Computed values

Compound & Symmetry & System & experiment & Method & Remark & Computed band gap [eV] \\
\hline
As1 Cu1 Se2 & - & film with its surfaces parallel to the (100) planes, around 8 Å in thickness, indices relative to the ordered structure's axes, outermost As exchanged for Bi & - & HISS & - & 1.0 \\
rhombohedral Cs2CdZn3F12 (cesium cadmium zinc fluoride) & R-3m & - & - & HSE06 & - & 0.0 \\
orthorhombic As1 Ga1 O3 & Pcca & - & - & HSE06 & - & 3.2 \\
triclinic As2 Cd2 Ge1 P1 Sb1 Si1 & P1 & - & - & HSE12s & - & 1.0 \\
monoclinic C2H3BF4LiN & P21/c & - & - & HSE06 & - & 8.9 \\
tetragonal Ag9Cu intermetallic & P4/m & (110) surface plane, film thickness 13.5 Å & - & PBEsol & - & 0.0 \\
ZnIn2Te4 & P2/m & - & ZnIn2Te4 (I-4): band gap 1.4 eV (roughly, a direct gap, at an unstated temperature, by optical absorption) & r2SCAN+rVV10 & - & 0.7 \\
monoclinic Ca3ErTi4O12 (calcium erbium titanium oxide) & Pm & - & - & HSE06 & 4f levels left out & 0.0 \\